First-principles data

We ran DFT-r2SCAN on Ca3MgAg3 (space group C2/m) and found that its ΔEf is -0.26 eV/atom.
When the potassium lithium strontium phosphide K2Li2SrP2 (space group #166) (-1% (0001) biaxial strain) is calculated with PET-MAD-S 1.6 (machine-learned potential), the E(ε) − E(0) is 1.141 meV atom⁻¹ and the ⟨σ∥⟩ (tension positive) is -0.583 GPa.
We ran DFT-r2SCAN on MnPd5Cu6 intermetallic (space group #71) and found that its average QTAIM atomic volume of Mn is 11.2 Å³, its average QTAIM atomic volume of Pd is 15.9 Å³ and its average QTAIM atomic volume of Cu is 11.5 Å³.
We ran r2SCAN with spin-orbit coupling, self-consistent on Hf2VMn3 (space group P63/mmc) and found that its magnetic anisotropy constant K (r²SCAN, self-consistent) is 6.89 MJ/m³ and its E_MCA per magnetic atom (self-consistent r2SCAN+SOC) is 0.989 meV.
When the zirconium nitride Zr2N (space group #136) (spin-orbit: if heavy) is calculated with phonons alone in r2SCAN, at 300 K, the resistivity due to phonon scattering at 300 K, calculated with the r2SCAN functional and any correction for spin-orbit interaction is 27.27 micro-ohm cm and the electron MFP at 300 K (r²SCAN, incl. SOC correction if any) is 5.8 nm.
When ScFe4Sn (space group F-43m) is calculated with DFT-r2SCAN, the logarithmic derivative of the magnetic moment with respect to volume is 1.10 and the incompressibility K is 78.0 GPa.
We ran r2SCAN+SOC on a (100) slab of TiAgAl2 intermetallic (space group #119) (9.7 Å thin film) and found that its E_vac − EF is 4.20 eV.
When ScZr2Rh intermetallic (space group #71) is calculated with DFT-r2SCAN, the CIELAB lightness L* is 81, the CIE 1976 a* coordinate is -2, the CIELAB b* (+ yellow, − blue) is 6 and the chroma in the CIE L*a*b* colour space is 6.
When the tantalum titanium niobium silicide TaTiNb4Si4 (space group #83) (+1% (001) biaxial strain) is calculated with DFT-PBEsol, the cell volume per atom is 15.6 Å³/atom.
When the point defect C_N in BaSi6N8 (space group #44) (Wyck. 4d, x/a = 0, y/b = 0.32, z/c = 0.14) is calculated with r2SCAN with HSE06 band edges, the (0/+1) level relative to the valence band maximum is 0.46 eV, the (0/+1) level's depth below the conduction band minimum is 4.05 eV, the (-1/0) level relative to the valence band maximum is 1.74 eV and the (-1/0) level's depth below the conduction band minimum is 2.78 eV.
When P-31m CdAs2O6(10-12) on P4/nmm BaHCl(001) is calculated with r2SCAN+rVV10 with HSE06 band edges, the valence band offset ΔEv (positive if lower in BaHCl) is -2.33 eV and the conduction band offset ΔEc (positive if lower in BaHCl) is -2.54 eV.
We ran r2SCAN shifted to the HSE06 gap on the sodium strontium cerium oxide Na2SrCeO4 (space group #10) and found that its refractive index for 589 nm light polarised at an angle of 42° to the a-axis is 1.78, its refractive index n along [010] at λ = 589 nm is 1.89 and its index of refraction at 589 nm for light polarized 21° from the c-axis is 1.97.
We ran r2SCAN+rVV10 on C18H28N2O2 (space group #2) and found that its bulk modulus B0 is 12 GPa.
We ran DFT-HSE06 on the V_Ga–Te_As pair in CuAu-I ordered In0.5Ga0.5As (alloy with ordered site occupancy) (remark: shallow levels aren't counted) and found that its most positive stable net charge is -1 e and its lowest stable net charge is -2 e.
We ran vdW-DF3-opt1 on the hafnium zirconium boride HfZrB (space group #11) (P21/m-type order, 54% pairs of dissimilar atoms) and found that its near-Fermi-level density of states (DOS, window half-width ≈ 0.4 eV) is 0.649 states/eV per atom.
When the V 2p3/2 core level of NbVO4 (space group I41md) is calculated with r2SCAN+U, the core-electron binding energy (CEBE) measured from the VB top is 514.60 eV.
When CdSb-type ZnSb is calculated with optB88-vdW, the longitudinal velocity of sound is 3.73 km/s, the transverse sound speed cT is 2.14 km/s and the θD is 240 K. When it is measured, the longitudinal speed of sound is 4.088 km/s (polycrystal, 295 K, ultrasonic pulse-echo), the transverse speed of sound is 2.25 km/s (at room temperature, from ultrasonic elastic constants) and the Debye temperature is 248 K (orthorhombic ZnSb, single crystal, calorimetric, heat capacity).
When DyCoO3 (space group Pnma) is calculated with r2SCAN+U, the CBM effective mass is 1.40 m_e.
When Rb2Na2Sn2Sb2BrCl (space group #164) is calculated with derived from AMSET without the carriers' screening of phonons (r2SCAN's bands fitted to HSE06's, with spin-orbit coupling), and from the phonons' Boltzmann equation (r2SCAN+rVV10), the peak n-type ZT at 600 K with the lattice thermal conductivity scaled from 300 K is 1.33.
We ran DFT-PBEsol on Ca2AgGa intermetallic (space group #225) and found that its near-Fermi-level density of states (DOS, window half-width ≈ 0.2 eV) is 0.643 states/eV per atom, its mean Fermi speed is 6.315 10⁵ m/s, its modulus of rigidity (Hill average) is 22.57 GPa, its polycrystalline Young's modulus (Hill) is 57.65 GPa, its elastic stiffness c11 is 58.18 GPa and its elastic stiffness c12 is 35.56 GPa.
When Rh2CuAl intermetallic (space group #225) is calculated with DFT-r2SCAN, the orbital-resolved DOS at EF for Rh 4d (eV⁻¹ per Rh atom) is 1.13, the orbital-resolved DOS at EF for Cu 3d (eV⁻¹ per Cu atom) is 0.63 and the orbital-resolved DOS at EF for Al 3p (eV⁻¹ per Al atom) is 0.17.
We ran DFT-r2SCAN on the nickel gallium antimonide Ni12GaSb3 (space group #123) and found that its orbital-resolved DOS at EF for Ni 3d (eV⁻¹ per Ni atom) is 0.57, its orbital-resolved DOS at EF for Ga 4s (eV⁻¹ per Ga atom) is 0.012, its orbital-resolved DOS at EF for Ga 4p (eV⁻¹ per Ga atom) is 0.12, its orbital-resolved DOS at EF for Sb 5s (eV⁻¹ per Sb atom) is 0.014 and its orbital-resolved DOS at EF for Sb 5p (eV⁻¹ per Sb atom) is 0.39.
We ran DFT-r2SCAN on the rubidium lanthanum bismuth selenide Rb2LaBiSe4 (space group #10) and found that its direction-averaged hole mass mh (harmonic mean) is 0.676 m_e.
We ran DFT-r2SCAN on Ba3Zn2Sn3 intermetallic (space group #63) and found that its number of 5p electrons per barium atom in filled states is 6.0, its band center ε_5p − EF of occupied Ba states is -14.20 eV, its number of 3d electrons per zinc atom in filled states is 10, its band center ε_3d − EF of occupied Zn states is -7.73 eV, its number of 5s electrons per tin atom in filled states is 1.7 and its band center ε_5s − EF of occupied Sn states is -7.34 eV.